First-principles data

According to DFT (r2SCAN), cubic Zn4OS3 (P-43m) has an ε(0) of 9.4.
At the DFT (PBEsol) level, Cd3ZnSeTe3 (Pmm2) (remark: doubtful) shows an ε(0) of 11.9.
Experimentally, unstrained MgGeO3 (Pbca) has a static permittivity of 6.8 (polycrystal, microwave dielectric measurement). At the DFT (PBEsol) level, CaIrO3-type magnesium metagermanate (+0.75% uniaxial strain parallel to [010]) shows an ε(0) of 21.4.
According to DFT (PBEsol), alpha-UH2O4 (biaxial ε∥ = +1%, (100) plane) has an ε(0) of 10.6.
According to r²SCAN+U and HSE06, triclinic Li2CoW2O8 (P-1) has an ε(0) of 14.0.
As measured, GeO2 (P42/mnm) has a static permittivity of 14.5 (single crystal, in the basal plane, infrared reflectance). According to DFT (r2SCAN), alpha-cristobalite germanium dioxide has an ε(0) of 5.3.
At the r²SCAN and r²SCAN+rVV10 level, monoclinic Ba3Sr2CaS6 (C2/m) shows an ε(0) of 11.8.
At the r²SCAN+D3(BJ)-ATM level, orthorhombic gallium arsenate (GaAsO4) (C222_1) shows an ε(0) of 5.4.
At the DFT (r2SCAN) level, triclinic KZn(HPO4)(H2PO4)·H2O (P-1) shows an ε(0) of 6.0.
At the DFT (PBEsol) level, orthorhombic BaSrPt2O6 (Amm2) (at the lattice parameters of BaCaPt2O6) (remark: doubtful) shows an ε(0) of 13.3.
At the DFT (PBEsol) level, YCuSe2 (R-3m) shows an ε(0) of 11.0.
At the DFT (r2SCAN) level, trigonal TlSbTeO6 (P312) (biaxial ε∥ = -2%, (0001) plane) shows an ε(0) of 10.3.